| Compound | Space group | Method | E_f [eV atom⁻¹] | experiment |
|---|---|---|---|---|
| CaTiO3 | Imma | r2SCAN meta-GGA | -3.44 | CaTiO3 (Pnma): formation enthalpy -1661 kJ/mol (298 K, Kubaschewski's thermochemical tables) |